DFT results

[r²SCAN] Cu4ZrO4 in P2_1/c: magnetic moment = 0.00 μB/atom
[PBEsol] MgSnS2 in P3m1: m_h* (harmonic average over directions) = 0.743 m0, arithmetic mean of the Voigt and Reuss shear moduli = 16.61 GPa, isotropic Young's modulus in the Voigt–Reuss–Hill (VRH) scheme = 44.96 GPa, elastic constant C11 = 79.71 GPa, elastic constant C12 = 36.83 GPa
[r²SCAN] LaRu2IrB2 in Cmmm: interband ε_2 at 3 eV = 19, interband ε_2 at 5 eV = 9.3
[r2SCAN+U] Sr2V3O9 in P2_1/c: conduction-band effective mass = 3.30 m0
[r2SCAN with HSE06 band edges] Pt3Sn deposited on ZnTe(001) (remark: this method failed its lab check): Schottky barrier height for electrons = 1.09 eV, Schottky barrier height for holes = 0.87 eV
[r²SCAN] Hf2NiRu in P4/mmm: wavelength of the dip in reflectivity = 420 nm, dip reflectivity R_dip = 41 %
[r2SCAN with spin–orbit coupling] wurtzite MgSe in P63mc, holes: highest power factor normalised by the relaxation time at 300 K = 7.8 ×10¹⁰ W/(m K² s), highest power factor normalised by the relaxation time at 600 K = 23 ×10¹⁰ W/(m K² s), highest power factor normalised by the relaxation time at 900 K = 44 ×10¹⁰ W/(m K² s)
[HSE06] Ca4La in R-3m, (11-20) surface, slab thickness = 5.7 Å (remark: doubtful: it includes the strain energy of another functional's geometry): γ_surf = 0.57 J m⁻²
[r2SCAN+rVV10] HgSbAs in I2_12_12_1, (101) surface: γ_surf = 0.45 J m⁻²
[r²SCAN] RhNbO4 in P2/c: conduction-band effective mass = 0.98 m0
[r2SCAN shifted to the HSE06 gap] AuIn2S3Cl in R-3m: refractive index in the long-wavelength limit = 2.69, ion-clamped dielectric constant = 7.21, optical constant n at 589 nm = 2.82, static electronic birefringence = 0.372, birefringence Δn at 589 nm = 0.289, photon energy at which the direct absorption coefficient reaches 1 μm⁻¹ = 1.16 eV
[r²SCAN] Na2AgNpO6 in C2/m: energy spacing of the two uppermost valence bands = 0.11 eV
[r2SCAN+U] MnAlTeO6 in C2/c: θ_CW = 64 K
[PBEsol] Cu3AsS4 in Pmn2_1: calculated energy gap = 0.00 eV; vs expt.: band gap = 1.24 eV
[r²SCAN] CaAuGaAl in C2/m: modulus of the gallium nuclear quadrupole coupling e²Qq/h = 16.2 MHz, highest Ga NQR frequency = 8.47 MHz, electric field gradient V_zz at Al = -1.08 ×10²¹ V/m², EFG asymmetry (Al) = 0.78, modulus of the aluminum nuclear quadrupole coupling e²Qq/h = 3.84 MHz, highest Al NQR frequency = 1.05 MHz
[DD-RSH-CAM] Ca2HfZrO6 in P2_1/c, point defect V(Ca) (remark: further charges may be stable): (+4/+3) level relative to the valence band maximum = 1.16 eV, (+4/+3) level's depth below the conduction band minimum = 6.09 eV, (+3/+2) level relative to the valence band maximum = 1.28 eV, (+3/+2) level's depth below the conduction band minimum = 5.97 eV, (+2/-1) level relative to the valence band maximum = 2.12 eV, (+2/-1) level's depth below the conduction band minimum = 5.14 eV
[r²SCAN] Zr2CSe in R3m: modulus of rigidity = 113 GPa, Young's modulus of elasticity = 273 GPa, Poisson ratio = 0.21, D_calc = 6.89 g cm⁻³, incompressibility K = 160 GPa, A^U = 0.04
[HSE06] La6UO12 in R-3: ion-clamped dielectric constant = 3.98, n = 2.00, Δn = 0.055, below-gap reflectance = 0.110, electronic polarizability = 37.7 Å³ per formula unit
[r²SCAN] Ga23O27N5 in P1: n-type DOS effective mass = 0.26 m0, 300 K effective density of conduction-band states N_C = 3.3e+18 per cm³, ΔE to next CB = 0.70 eV, hole mass = 1.0 m0, density of states effective mass of holes = 2.8 m0, effective DOS N_v (T = 300 K) = 1.2e+20 per cm³
[r²SCAN] Zr3Ir2PdZnAl2 in Amm2: average Bader volume per Zr atom = 13.6 Å3, average Bader volume per Ir atom = 27.7 Å3, average Bader volume per Pd atom = 26.1 Å3, average Bader volume per Zn atom = 15.1 Å3, average Bader volume per Al atom = 9.1 Å3
[r2SCAN+U shifted to the HSE06 gap] V3Si2O8 in Pc: n (E ∥ b, λ = 589 nm) = 2.48, real part of the refractive index at 589 nm with the electric field 18° off the a axis = 3.25, n at 589 nm along the indicatrix axis 45° from the crystallographic c axis = 1.95
[HISS] Ba4As in Pm-3m: bulk modulus = 17 GPa
[HSE06] 4H-SiC, Sc(Si)-H(i) complex: metastable (-1/-2) level relative to the valence band maximum = 1.52 eV, metastable (-1/-2) level's depth below the conduction band minimum = 1.62 eV
[r2SCAN with spin–orbit coupling] HfTcFeSb in F-43m: SO split-off energy = 0.007 eV, hole-band spin splitting = 0.00 meV, CB spin splitting = 0.00 meV
[r²SCAN] In2PAs in R3m, (0001) in-plane biaxial strain of +2%: lowest optical-branch frequency at the BZ center (negative for an imaginary mode) = 39.56 cm^-1
[r²SCAN] TaNb14Au in P4/mmm: stiffness coefficient c11 = 276 GPa, stiffness coefficient c12 = 135 GPa, stiffness coefficient c13 = 135 GPa, stiffness coefficient c33 = 278 GPa, stiffness coefficient c44 = 48.3 GPa, stiffness coefficient c66 = 49.7 GPa
[r2SCAN with HSE06 band edges] HfSnSi2O7 in C2, point defect H(i), under the most favorable growth conditions for the defect: formation energy with the Fermi level at midgap = 1.43 eV
[r²SCAN] ScRhPdGa in I-4m2: partial DOS of Sc 3d states at E_F per eV and Sc atom = 0.38, partial DOS of Rh 4d states at E_F per eV and Rh atom = 0.21, partial DOS of Pd 4d states at E_F per eV and Pd atom = 0.11, partial DOS of Ga 4s states at E_F per eV and Ga atom = 0.020, partial DOS of Ga 4p states at E_F per eV and Ga atom = 0.33
[r²SCAN] CePr3N4 in Cmmm: formation energy per atom = -1.56 eV atom⁻¹
[r²SCAN] CuScSiTe4 in I-4 (remark: without LO-TO splitting): highest Γ-point phonon frequency = 345 cm^-1
[r2SCAN+rVV10] La3TeS2 in P-3m1: interband ε_2 at 0.5 eV = 80, interband ε_2 at 0.75 eV = 25, interband ε_2 at 1 eV = 11, interband ε_2 at 1.25 eV = 6.7, interband ε_2 at 1.5 eV = 4.2, interband ε_2 at 2 eV = 2.2
[PBEsol] InAu3Sn in Pmmn, (100) surface, slab thickness = 7.4 Å: density of electronic states g(E) within roughly 0.2 eV on either side of the Fermi level = 0.428 states/eV per atom